RhPdZnAl (space group P4mm) was studied in OFR2, where its density of states within about 0.4 eV of the Fermi level equals 0.318 states/eV per atom.
Fe substituting for Cr (12-fold site) in Cr5P4 (space group I4/m) (1 in 15) was studied in DFT-PBEsol, where its density of states within about 0.4 eV of the Fermi level equals 0.625 states/eV per atom, its spin polarisation near the Fermi level equals -7.70 %, its net spin moment of the cell equals 0.785 μB and its largest spin moment on one atom equals 1.534 μB.
Zn_Cu (site 3 of 3) in Sr2LaCu9 (space group C2/m, No. 12) (1 in 27) was studied in r²SCAN+SOC, where its density of states within about 0.4 eV of the Fermi level equals 0.495 states/eV per atom.
V_Pd^{×} in ScPdGa4 (space group P21/m, No. 11) (24-atom cell) was studied in r²SCAN+SOC, where its density of states within about 0.4 eV of the Fermi level equals 0.316 states/eV per atom.
Zr6SiGe5 (space group C2) was studied in GAM, where its density of states within about 0.4 eV of the Fermi level equals 0.339 states/eV per atom.
Mn5Co6Si (space group Immm) was studied in DFT-HSE06, where its density of states within about 0.4 eV of the Fermi level equals 0.312 states/eV per atom, its spin polarisation near the Fermi level equals -20.88 % and its largest spin moment on one atom equals 3.584 μB.
Al_Fe in MnFeSi (space group P-62m, No. 189) (16.7% Al) was studied in HISS, where its density of states within about 0.4 eV of the Fermi level equals 0.249 states/eV per atom, its spin polarisation near the Fermi level equals -5.76 %, its net spin moment of the cell equals 29.6 μB and its largest spin moment on one atom equals 3.675 μB.
Within SOGGA, Ru_Co (site 2 of 10) in Co10NiCu (space group P3m1, No. 156) (10% Ru) is found to have a density of states within about 0.4 eV of the Fermi level of 1.023 states/eV per atom, a spin polarisation near the Fermi level of -40.53 %, a net spin moment of the cell of 14.35 μB and a largest spin moment on one atom of 1.658 μB.
Ti5Ta (space group P2/m) was studied in optB88-vdW, where its density of states within about 0.4 eV of the Fermi level equals 1.641 states/eV per atom.
Within HLE17, C18H12N2Se2 (space group P-1, No. 2) is found to have a density of states within about 0.4 eV of the Fermi level of 0.068 states/eV per atom.
As measured, unstrained PtMn (P4/mmm) has an ordered moment of 4.3 μB (powder, for Mn, 295 K, neutron diffraction). Within PBEsol+SOC, CuAu-I-type PtMn (+2.25% biaxial strain in the (110) plane) is found to have a density of states within about 0.4 eV of the Fermi level of 0.587 states/eV per atom, a largest spin moment on one atom of 3.660 μB and a largest orbital moment on one atom, in size of 0.035 μB.
Within DFT (LDA), Pb3TeSe8 (space group R-3m) is found to have a density of states within about 0.4 eV of the Fermi level of 0.614 states/eV per atom.
Al4N3As (space group Cm, No. 8) was studied in AM05, where its density of states within about 0.4 eV of the Fermi level equals 0.047 states/eV per atom.
Within DFT-r2SCAN, PdPt3Se8 (space group R-3, No. 148) (+2.4% biaxial strain in the (0001) plane) is found to have a density of states within about 0.4 eV of the Fermi level of 0.632 states/eV per atom, an energy relative to the unstrained cell of 9.663 meV/atom and a mean in-plane stress, positive in tension of 3.078 GPa.
Within DFT-r2SCAN, TiWAl10 (space group P312, No. 149) is found to have a density of states within about 0.4 eV of the Fermi level of 0.372 states/eV per atom and a spin polarisation near the Fermi level of -22.21 %.
Within DFT-HSE06, V_Zr^{×} (next to 4 N and 2 O) in Zr5N5O2 (space group C2/m, No. 12) (36-atom cell) (remark: doubtful: the average over energy may be far from the value at the Fermi level itself, and can even change the other way) is found to have a density of states within about 0.4 eV of the Fermi level of 0.117 states/eV per atom.